r2SCAN meta-GGA run on ScTaAg in P4/nmm finished: EFG Vzz (Sc) = -1.09 ×10²¹ V/m², ηQ(Sc) = 0.00, size of the Sc NMR quadrupolar coupling CQ = 5.82 MHz, highest Sc NQR frequency = 1.25 MHz, EFG Vzz (Ta) = 19.6 ×10²¹ V/m², ηQ(Ta) = 0.00
r²SCANh run on Bi2Ge2Te5 in R3m, Al at the Ge position (site 2 of 2), substituted fraction x = 1/8 finished: total spin moment per cell = 1 μ_B, maximum site-projected spin moment = 0.171 μ_B
r²SCAN+rVV10 run on BiCuS2 in Pnma, at 300 K finished: lattice thermal conductivity along the a axis = 2.7 W/mK, phonon thermal conductivity along b = 4.3 W/mK, phonon thermal conductivity parallel to c = 1.8 W/mK [expt.: thermal conductivity = 0.5 W/(m K) (300 K)]
r²SCAN with spin–orbit coupling run on BaSr4Te5 in I4/mmm finished: undoped conductivity σ along lattice vector a divided by scattering time τ at 900 K = 0.00016 ×10¹⁸ per Ω m s, σcc/τ at zero doping and T = 900 K = 9e-05 ×10¹⁸ per Ω m s
r²SCAN+rVV10 run on Bi2Sc in I4/mmm finished: 3d orbital population per Sc atom (occupied states) = 1.8, centre of gravity of the occupied Sc 3d states with respect to the Fermi energy = -1.67 eV, 6s orbital population per Bi atom (occupied states) = 1.8, centre of gravity of the occupied Bi 6s states with respect to the Fermi energy = -10.82 eV, 6p orbital population per Bi atom (occupied states) = 3.4, centre of gravity of the occupied Bi 6p states with respect to the Fermi energy = -2.58 eV
r2SCAN meta-GGA run on ZrAs2 in P4/nmm finished: second-order elastic constant C11 = 199 GPa, second-order elastic constant C12 = 94.4 GPa, second-order elastic constant C13 = 61.1 GPa, second-order elastic constant C33 = 229 GPa, second-order elastic constant C44 = 29.3 GPa, second-order elastic constant C66 = 99.1 GPa
r²SCAN+rVV10 run on ordered Ba0.5Sr0.5AgBi (031) surface in Pnnm finished: E_vac − EF = 3.48 eV
r²SCAN+rVV10 run on CsYbCl3 in Pm-3m finished: second-order elastic constant C11 = 72.9 GPa, second-order elastic constant C12 = 9.7 GPa, second-order elastic constant C44 = 12.0 GPa
r2SCAN meta-GGA run on GaRhZr6 in R-3 finished: volume = 20.4 Å³ per atom
r2SCAN meta-GGA run on S6Sc4Y in Cmcm finished: modulus of rigidity (G) = 50.9 GPa, Young's modulus (Y) = 128 GPa, Poisson's coefficient ν = 0.26, crystallographic density Dx = 3.62 g cm⁻³, bulk modulus (K) = 88.7 GPa, universal anisotropic index = 0.48
MACE-MPA-0 (machine-learned potential) run on InLaO4Sr in I4mm finished: lowest zone-centre optic mode frequency (negative when imaginary) = -103.7 cm⁻¹
r2SCAN meta-GGA run on ordered Mg0.5Cd0.5Se0.5S0.5 (110) surface in Pna2_1 finished: E_surf = 0.45 J/m2
r2SCAN meta-GGA run on C4MoSiW2 in P3m1, P3m1 site ordering, fraction of unlike pairs = 40% finished: cell parameter a = 3.125 angstrom, c-axis lattice parameter = 11.45 angstrom, crystallographic density Dx = 9.258 g cm⁻³, mean nearest-neighbour distance = 1.961 angstrom
r2SCAN meta-GGA run on CaPd9Sb2 in P4/mmm finished: spectral reflectance R(λ) at 450 nm = 60 %, spectral reflectance R(λ) at 550 nm = 61 %, spectral reflectance R(λ) at 633 nm = 61 %, spectral reflectance R(λ) at 650 nm = 62 %
r2SCAN meta-GGA run on Cr3GaMn2S8 in R-3m finished: second-order elastic constant C11 = 144 GPa, second-order elastic constant C12 = 63.5 GPa, second-order elastic constant C13 = 55.0 GPa, second-order elastic constant C33 = 154 GPa, second-order elastic constant C44 = 32.7 GPa, second-order elastic constant C14 = 9.2 GPa
r²SCAN+rVV10 run on BCr2InS6 in P-1 finished: largest atom-resolved magnetic moment = 2.72 μ_B, μ_0M_s = 0.00 T, energy change from FM to the most stable non-FM ordering = -3 meV per magnetic atom
r²SCAN with HSE06 band edges run on SrCa3Ge2 in Pmc21, interstitial Ca, in the growth that favours it most (remark: further charges may be stable) finished: E_form at the VBM (q = +2) = 1.19 eV, E_form at the VBM (q = +1) = 1.98 eV, E_form at the VBM (q = 0) = 2.79 eV
r2SCAN meta-GGA run on CuRh2Sr2 in Immm finished: worst-axis resistivity scaling figure of merit ρ0 × λ = 58.5 ×10⁻¹⁶ Ω m²
r2SCAN meta-GGA run on TaNb3B4 in Pm-3m, +1.6% uniaxial strain along [110] finished: crystallographic density Dx = 8.500 g cm⁻³, mean nearest-neighbour distance = 2.297 angstrom, minimum first-shell coordination distance d_min of B = 2.297 angstrom, maximum first-shell B–neighbour separation r_max = 2.312 angstrom, average lateral strain = -0.398 %
HSE06 hybrid DFT run on Ba4PbMo5O10F20 in P1 finished: calculated band gap = 4.76 eV
r2SCAN meta-GGA run on GaNO2Zn2 in Cmc2_1, calculated at 600 K finished: median heat-carrier MFP = 80 nm, median vg (heat carriers) = 3.0 km s⁻¹, median phonon scattering time for heat-carrying modes = 24 ps
r2SCAN meta-GGA run on Nb5GeB2 in I4/mcm finished: ε2^inter(0.5 eV) = 43, ε2^inter(0.75 eV) = 43, ε2^inter(1 eV) = 41, ε2^inter(1.25 eV) = 33, ε2^inter(1.5 eV) = 28, ε2^inter(2 eV) = 22
r²SCAN+rVV10 run on AsCd8Hg3MoSe3Te8 in P1 finished: largest atom-resolved magnetic moment = 1.83 μ_B, μ_0M_s = 0.00 T, energy change from FM to the most stable non-FM ordering = -1 meV per magnetic atom
r2SCAN meta-GGA run on Y2MgRh4Ge3 in P-4m2 finished: D(EF) = 0.56 per eV per atom